Formula	Space group	System	Theory	Result	observed
NiAs-type palladium monotelluride	-	-	PBEsol	intrinsic resistivity at 300 K 21.7 μΩ cm	resistivity 61.7 μΩ cm (NiAs-type hexagonal, single crystal, 300 K, four-probe resistivity)
CuAu-ordered Ga0.5Al0.5N	No. 115	biaxial ε∥ = -1%, (001) plane	PBE+D3	calculated band-gap energy 2.82 eV	-
hexagonal TlAg5S3	No. 193	-	PBE	mass density 6.52 g/cm^3; formation energy ΔEcp relative to the most competing phases -10 meV per atom; cohesive energy 2.79 eV/atom	-
rhombohedral ordered Ga0.8Al0.2P	No. 160	shear strain of +4.5% between the [11-20] and [1-100] directions	PET-OMat-S+D3(BJ) (machine-learned potential)	E_strained − E_unstrained 7.026 meV per atom; shear stress 2.434 GPa	-
tetragonal Zr3Re2	No. 139	-	r2SCAN	mean atomic volume 19.1 Å^3/atom	-
orthorhombic LiBaSnGe	No. 63	-	r2SCAN	ΔHf -0.60 eV/atom	-
monoclinic ScNi2CuAu2	No. 8	-	r2SCAN	mass density 11.83 g/cm^3; formation energy ΔEcp relative to the most competing phases 74 meV per atom; cohesive energy 4.38 eV/atom; total DOS at the Fermi energy 0.39 per eV per atom	-
CsPbF3	R3c	-	r2SCAN	mass density 5.97 g/cm^3; formation energy ΔEcp relative to the most competing phases -15 meV per atom; cohesive energy 3.93 eV/atom	CsPbF3 (Pm-3m): density 6 g/cm³